DFT results

Formula	Space group	Method	Remark	ΔEf [eV/atom]	lab value
Fe₄Mn₂SiGe	P4/mmm, No. 123	optB88-vdW	doubtful: it includes the strain energy of another functional's geometry	-0.20	-
Al₂Co₃	P4/mmm, No. 123	LDA	doubtful: it includes the strain energy of another functional's geometry	-0.49	-
Ca2WTiO6	C2/m	LDA	-	-3.19	-
Y₂RaSi₂S₈	Cc, No. 9	r²SCAN	-	-1.68	-
CrLi₃F₆	R3, No. 146	HSE06	-	-3.09	-
HgAgS	C2/m, No. 12	r²SCAN	-	-0.16	-
Pb₃Mg₂SSe₄	R3m, No. 160	vdW-DF-C09	doubtful: it includes the strain energy of another functional's geometry	-0.70	-
KV2AsO8	C2/m	r²SCAN	-	-2.16	-
pyrite-type SiP₂	-	r²SCAN	-	-0.14	-
PdSc₅Ge₂	Cmcm, No. 63	revTPSS	-	-0.83	-
NiCu6Al	P4/mmm	r²SCAN	-	-0.09	-
ZrRuGe	Pnma	SCAN	doubtful: it includes the strain energy of another functional's geometry	-0.88	-
ZnAs₂	P4₃2₁2, No. 96	HSE06	-	-0.24	ZnAs2 (P21/c): formation enthalpy = -7.6 kcal/mol (298 K)
La₃Y₂LuSb₃Bi₃	Cm, No. 8	r²SCAN	-	-1.31	-
RhAgK₂F₆	Fm3̄m, No. 225	OFR2	-	-2.01	-
C12H10N4O2	C2/c	r2SCAN+rVV10	-	-0.12	-
Pu2TeF4	R-3m	r²SCAN	-	-3.53	-
Ir₁₂BaB₆	R3̄m, No. 166	r²SCAN	-	-0.26	-
Ga₃Ag₂Ba	P6/mmm, No. 191	r²SCAN	-	-0.29	-
Co₃MnGe₂	P3̄m1, No. 164	r²SCAN	-	-0.16	-
Zn2GeO4	I-42m	LDA	-	-1.74	-
Rb3K2AuSb2	R-3m	r2SCAN+rVV10	-	-0.60	-
Au₃Ti	I4/mmm, No. 139	r²SCAN	-	-0.31	-
Al₂AuIr₂CoTi₂	P4̄m2, No. 115	r²SCAN	-	-0.77	-
AlLuO₃ perovskite	-	HSE06	-	-3.43	-
FeTi2O2(PO4)2	P21/c	r2SCAN+U	-	-2.75	-
SnTi₇	I4/mmm, No. 139	r²SCAN	doubtful	-0.12	-
SnCdZn₂Ca₂Ba	R3m, No. 160	r²SCAN	-	-0.38	-
BiHfSr₂O₆	R3, No. 146	SevenNet-l3i5 (machine-learned potential)	-	-2.56	-
tetragonal Pt₂Si	-	r2SCAN+rVV10	-	-0.75	formation enthalpy = -190 kJ/mol (298.15 K, calorimetry)
Ba2SrCaSe3S	Pm	GGA-PBEsol	-	-2.07	-
Sc₂SiS	Cmcm, No. 63	r²SCAN	-	-1.50	-